NiO (R-3m): calculated and measured properties

### Transverse speed of sound
| source | value | notes |
|---|---|---|
| CHGNet 0.3.0 (machine-learned potential) | 2.49 km/s | calculated |
| LDA | 3.2 km/s | calculated |
| PET-OMat-S (machine-learned potential) | 3.696 km/s | calculated |
| WC | 3.233 km/s | calculated |
| r2SCAN | 3.842 km/s | calculated |
| PBEsol | 3.297 km/s | calculated |
| PBE | 3.356 km/s | calculated |
| SevenNet-l3i5 (machine-learned potential) | 3.521 km/s | calculated |
| PBEsol+U | 4.13 km/s | calculated |
| PBE+U | 4.027 km/s | calculated |
| MACE-MPA-0 (machine-learned potential) | 4.25 km/s | calculated |
| rigid-ion Morse (force field) | 4.145 km/s | calculated |
| AM05 | 3.243 km/s | calculated |
| lab | 3.614 km/s | trigonal, single crystal, 300 K, Hill average from single-crystal constants, ultrasonic pulse |
| lab | 3.651 km/s | trigonal, single crystal, 296 K, Hill average from single-crystal constants, ultrasonic pulse |

### Shear modulus
| source | value | notes |
|---|---|---|
| rigid-ion Morse (force field) | 115.9 GPa | calculated |
| PET-OMat-S (machine-learned potential) | 89.83 GPa | calculated |
| PBE | 75.91 GPa | calculated |
| MACE-MPA-0 (machine-learned potential) | 116.8 GPa | calculated |
| SevenNet-l3i5 (machine-learned potential) | 81.65 GPa | calculated |
| WC | 73.66 GPa | calculated |
| PBEsol+U | 116.5 GPa | calculated |
| AM05 | 74.77 GPa | calculated |
| CHGNet 0.3.0 (machine-learned potential) | 40.79 GPa | calculated |
| PBE+U | 105.4 GPa | calculated |
| LDA | 75.63 GPa | calculated |
| PBEsol | 77.14 GPa | calculated |
| r2SCAN | 101.5 GPa | calculated |
| lab | 90.77 GPa | 298 K, Voigt-Reuss-Hill average of measured pseudocubic elastic constants |
| lab | 89.5 GPa | trigonal, single crystal, 300 K, Hill average from single-crystal constants, ultrasonic pulse |

### Debye temperature
| source | value | notes |
|---|---|---|
| MACE-MPA-0 (machine-learned potential) | 661.6 K | calculated |
| PBEsol+U | 656.6 K | calculated |
| rigid-ion Morse (force field) | 654 K | calculated |
| AM05 | 527.4 K | calculated |
| PBE+U | 629.3 K | calculated |
| r2SCAN | 613.8 K | calculated |
| WC | 524 K | calculated |
| PBEsol | 535.5 K | calculated |
| CHGNet 0.3.0 (machine-learned potential) | 395.3 K | calculated |
| SevenNet-l3i5 (machine-learned potential) | 553.1 K | calculated |
| PBE | 534.5 K | calculated |
| PET-OMat-S (machine-learned potential) | 580.6 K | calculated |
| LDA | 528 K | calculated |
| lab | 579.2 K | trigonal, single crystal, 296 K, from elastic constants, ultrasonic pulse |
| lab | 571.8 K | trigonal, single crystal, 300 K, from elastic constants, ultrasonic pulse |

### Lattice constant c
| source | value | notes |
|---|---|---|
| PBE | 7.227 Å | calculated |
| PBEsol | 7.089 Å | calculated |
| lab | 7.227 Å | bunsenite, rhombohedral, hexagonal axes |
| lab | 7.243 Å | β, trigonal |
| lab | 7.212 Å | 2 K, neutron powder diffraction |
| lab | 7.228 Å | trigonally distorted rock salt, hexagonal setting, powder X-ray diffraction |

### Young's modulus
| source | value | notes |
|---|---|---|
| CHGNet 0.3.0 (machine-learned potential) | 111.3 GPa | calculated |
| WC | 198.5 GPa | calculated |
| MACE-MPA-0 (machine-learned potential) | 293.1 GPa | calculated |
| LDA | 206.3 GPa | calculated |
| PET-OMat-S (machine-learned potential) | 230.6 GPa | calculated |
| r2SCAN | 263.8 GPa | calculated |
| PBE | 201.6 GPa | calculated |
| PBEsol+U | 298.2 GPa | calculated |
| PBE+U | 268.4 GPa | calculated |
| PBEsol | 207.6 GPa | calculated |
| AM05 | 201.9 GPa | calculated |
| rigid-ion Morse (force field) | 289.8 GPa | calculated |
| SevenNet-l3i5 (machine-learned potential) | 209.1 GPa | calculated |
| lab | 231.9 GPa | single crystal, 298 K, Voigt-Reuss-Hill average of measured pseudocubic elastic constants |

### Lattice constant a
| source | value | notes |
|---|---|---|
| PBEsol | 2.923 Å | calculated |
| PBE | 2.97 Å | calculated |
| lab | 4.18 Å | NaCl type, rhombohedrally distorted |
| lab | 2.95 Å | 2 K, neutron powder diffraction |
| lab | 2.956 Å | trigonally distorted rock salt, hexagonal setting, powder X-ray diffraction |

### Poisson's ratio
| source | value | notes |
|---|---|---|
| PBE | 0.327 | calculated |
| MACE-MPA-0 (machine-learned potential) | 0.255 | calculated |
| CHGNet 0.3.0 (machine-learned potential) | 0.364 | calculated |
| LDA | 0.364 | calculated |
| PBEsol | 0.345 | calculated |
| PBEsol+U | 0.28 | calculated |
| WC | 0.345 | calculated |
| PBE+U | 0.271 | calculated |
| AM05 | 0.35 | calculated |
| r2SCAN | 0.299 | calculated |
| PET-OMat-S (machine-learned potential) | 0.284 | calculated |
| SevenNet-l3i5 (machine-learned potential) | 0.281 | calculated |
| rigid-ion Morse (force field) | 0.25 | calculated |
| lab | 0.28 | single crystal, 298 K, Voigt-Reuss-Hill average of measured pseudocubic elastic constants |
| lab | 0.278 | trigonal, single crystal, 296 K, Hill average from single-crystal constants, ultrasonic pulse |

### Density
| source | value | notes |
|---|---|---|
| PBEsol | 7.093 g/cm³ | calculated |
| PBE | 6.738 g/cm³ | calculated |
| lab | 6.79 g/cm³ | trigonal, 296 K, X-ray density |

### Longitudinal speed of sound
| source | value | notes |
|---|---|---|
| WC | 6.689 km/s | calculated |
| PBEsol | 6.787 km/s | calculated |
| CHGNet 0.3.0 (machine-learned potential) | 5.39 km/s | calculated |
| LDA | 6.922 km/s | calculated |
| PBEsol+U | 7.469 km/s | calculated |
| MACE-MPA-0 (machine-learned potential) | 7.409 km/s | calculated |
| r2SCAN | 7.173 km/s | calculated |
| rigid-ion Morse (force field) | 7.18 km/s | calculated |
| SevenNet-l3i5 (machine-learned potential) | 6.378 km/s | calculated |
| PET-OMat-S (machine-learned potential) | 6.726 km/s | calculated |
| AM05 | 6.75 km/s | calculated |
| PBE+U | 7.204 km/s | calculated |
| PBE | 6.632 km/s | calculated |
| lab | 6.58 km/s | trigonal, single crystal, 296 K, Hill average from single-crystal constants, ultrasonic pulse |

### Band gap
| source | value | notes |
|---|---|---|
| r²SCANh | 3.96 eV | calculated |
| mBJ | 4.47 eV | calculated |
| WC | 0.81 eV | calculated |
| PBEsol+U | 3.24 eV | calculated |
| AM05+U | 2.89 eV | calculated |
| r²SCAN+SOC | 2.29 eV | calculated |
| SCAN | 2.58 eV | calculated |
| BLYP | 0.92 eV | calculated |
| PBE | 0.95 eV | calculated |
| PBEsol+SOC | 0.69 eV | calculated |
| LDA | 0.56 eV | calculated |
| HSE03 | 4.37 eV | calculated |
| HSE06 | 4.54 eV | calculated |
| MS2 | 2.19 eV | calculated |
| lab | 4.0 eV | powder, O K-edge x-ray emission and absorption |